First-principles data

When a substitutional Mg impurity at the Li site in Li₃DySb₂ (P-3m1, No. 164) (site 2d at 1/3 2/3 0.15) is calculated with r2SCAN with HSE06 band edges (remark: 4f levels left out), the transition level ε(0/+) measured from the VBM is 0.12 eV and the transition level ε(0/+) measured down from the CBM is 0.01 eV.
When Y₃VO₆ (Cmc2₁, No. 36) (at 300 K) is calculated with r2SCAN+U, the cubic-to-harmonic force ratio in percent at classical thermal displacements is 15, the 100 × τ_4ph⁻¹/τ_total⁻¹ for heat-carrying modes is 4 and the coherences' conductivity κC as a percentage of total lattice thermal conductivity is 11.
When the (10-1) face of LaSb₃S₆ (P2₁/m, No. 11) is calculated with r2SCAN+rVV10, the surface energy is 0.28 J/m².
We ran r2SCAN+rVV10 on LaCuSe2 (P21/c) and found that its vibrational free energy at 50 K is 22 meV per atom, its vibrational free energy at 100 K is 16 meV per atom, its vibrational free energy at 200 K is -10 meV per atom, its vibrational free energy at 298 K is -48 meV per atom, its vibrational free energy at 600 K is -207 meV per atom and its vibrational free energy at 1000 K is -478 meV per atom.
When Sc₂HfGaC (P4/mmm, No. 123) is calculated with r2SCAN meta-GGA, the unscreened Drude plasma frequency ħω_p is 3.27 eV, the lowest unscreened intraband plasma energy over electric-field directions is 3.10 eV, the lowest bulk plasmon energy is 0.81 eV, the interband absorption edge is 1.09 eV, the optical transparency window width ΔE above the plasmon is 0.28 eV and the absorptance averaged over the solar spectrum in the opaque limit is 53 %.
When YSc₆Mg (P-6m2, No. 187) is calculated with r2SCAN meta-GGA, the average net Bader charge per Mg atom is 0.36 e.
When the (100) face of Sc₃Zr₂Co₂ (C2/m, No. 12) (outermost layer half a layer of Sc, subsurface Sc and Zr) is calculated with r2SCAN meta-GGA, the outward displacement of the outermost Sc atoms relative to the slab centre is -0.27 Å.
When ScAu5Zn6 (Immm) is calculated with r2SCAN meta-GGA, the resistivity–mean free path product along the worst axis is 20.7 ×10⁻¹⁶ Ω m².
When the (0001) surface of In2Te3 (P-3m1) is calculated with r2SCAN+rVV10, the surface energy is 0.16 J/m².
When Zr₂MnIr (P4/mmm, No. 123) is calculated with r2SCAN meta-GGA, the N(EF) including spin-orbit coupling is 0.66 per eV per atom and the E_coh with spin-orbit coupling is 5.68 eV/atom.
When CB electrons in MgSb₂Se₄ (C2/m, No. 12) is calculated with r2SCAN+SOC (remark: The undoped crystal's own electrons and holes change the coefficient by 10 μV/K or more up to 10¹⁸ per cm³ at 900 K, and the second set's often at heavier doping and lower temperature too. Those values hang on the gap, and on giving electrons and holes the same relaxation time. r2SCAN usually makes a gap too narrow. HSE06 gives these bands a gap of 1.21 eV), the thermoelectric power (TEP) at 900 K with doping of 1e+18 per cubic centimetre is -505 μV/K, the thermoelectric power (TEP) at 900 K with doping of 1e+19 per cubic centimetre is -333 μV/K, the thermoelectric power (TEP) at 900 K with doping of 1e+20 per cubic centimetre is -169 μV/K and the thermoelectric power (TEP) at 900 K with doping of 1e+21 per cubic centimetre is -62 μV/K.
We ran r2SCAN meta-GGA on Sn₅O(PO₄)₆ (R-3, No. 148) and found that its highest polar LO phonon frequency is 1245 cm-1.
We ran rVV10 on AsTe₂ (C2/m, No. 12) and found that its lowest ω_opt(Γ) (< 0 if imaginary) is -59.24 cm-1.
We ran r2SCAN meta-GGA on Cs₂K₃PuO₆ (C2/m, No. 12) and found that its μ_0M_s is 0.047 T.
We ran r2SCAN+rVV10 on SnGe₃Se₄ (Pmn2₁, No. 31) and found that its average net Bader charge per Sn atom is 0.89 e, its average net Bader charge per Ge atom is 0.67 e and its average net Bader charge per Se atom is -0.73 e.
We ran HSE06 hybrid DFT on Cd4SSe3 (Pmn21) and found that its maximum first-shell bond length around cadmium is 2.664 Å.
When Mg₃₀CoFeO₃₂ (P4/mmm, No. 123) is calculated with r2SCAN+U, the site-projected magnetic moment of Co is -2.57 Bohr magnetons and the site-projected magnetic moment of Fe is 3.45 Bohr magnetons.
We ran DFT-LDA on Al4As3Sb (Amm2) and found that its lowest ω_opt(Γ) (< 0 if imaginary) is 56.32 cm-1.
When Ti5Co6Ga (Immm) is calculated with r2SCAN meta-GGA, the NN Ti–Co separation is 2.53 Å and the NN Co–Ga separation is 2.60 Å.
When 15R-zinc(II) sulfide (R3m, No. 160) (at 300 K) is calculated with r2SCAN meta-GGA, the lattice contribution to the thermal conductivity parallel to a is 33 W/m·K, the lattice thermal conductivity along [010] is 33 W/m·K and the κL,c is 33 W/m·K. Measurements on ZnS (wurtzite, P63mc) find a thermal conductivity of 27 W/(m K) (in the basal plane). Measurements on ZnS (zincblende, F-43m) find a thermal conductivity of 0.264 W/(cm K) (273 K).
When TiPd₇ (P-6m2, No. 187) is calculated with DFT (PBEsol), the average volume per atom is 14.6 Å^3/atom.
When the (001) face of Hf₁₂O₂₃ (Cm, No. 8) is calculated with r2SCAN meta-GGA, the surface energy is 1.04 J/m².
We ran r2SCAN meta-GGA on GdCu₂Ge₂ (I4/mmm, No. 139) and found that its formation energy per atom is -0.54 eV/atom.
We ran DFT (PBEsol) on Mo₂Ru₂CN (Imm2, No. 44) and found that its lowest ω_opt(Γ) (< 0 if imaginary) is -30.18 cm-1.
We ran r2SCAN+rVV10 on PaHTeBr (R3m) and found that its NN Pa–H separation is 2.31 Å, its NN H–Br separation is 2.98 Å and its NN Pa–Te separation is 3.06 Å.
When As on Cl's site in Ca3AsCl3 (Pm-3m) is calculated with DD-RSH-CAM, the transition level ε(0/+) measured from the VBM is 0.99 eV, the transition level ε(0/+) measured down from the CBM is 2.68 eV, the transition level ε(−/0) measured from the VBM is 1.31 eV, the transition level ε(−/0) measured down from the CBM is 2.36 eV, the transition level ε(2−/−) measured from the VBM is 2.73 eV and the transition level ε(2−/−) measured down from the CBM is 0.94 eV.
When ReCl3 (R-3m) is calculated with r2SCAN+rVV10, the average net Bader charge per Re atom is 1.33 e and the average net Bader charge per Cl atom is -0.44 e.
We ran r2SCAN+SOC on MgCd₃S₃Se (P3m1, No. 156) (remark: doubtful: it includes the strain energy of another functional's geometry) and found that its formation energy per atom is -1.00 eV/atom.
When CuIn₄AlS₈ (P-42m, No. 111) is calculated with DFT (PBEsol), the elastic constant C33 is 48.26 GPa, the elastic constant C44 is 26.90 GPa, the isotropic Poisson ratio (VRH) is 0.269, the polycrystalline longitudinal elastic wave velocity vl is 3.885 km/s, the polycrystalline transverse sound velocity is 2.184 km/s and the ΘD (elastic) is 252.7 K.
When PdPtNi₂Si₄ (P1, No. 1) is calculated with BEEF-vdW, the near-Fermi-level density of states (DOS, window half-width ≈ 0.4 eV) is 0.311 states/eV per atom.
We ran MACE-MPA-0+D3(BJ) (machine-learned potential) on CO2 (Pbcn) and found that its average volume per atom is 17.5 Å^3/atom. In the lab, CO2 (Pa-3) shows a volume of 14.82 Å³/atom (150 K, diffraction).
We ran DFT-LDA on Y3GaN2 (P63/mmc) and found that its average volume per atom is 17.2 Å^3/atom.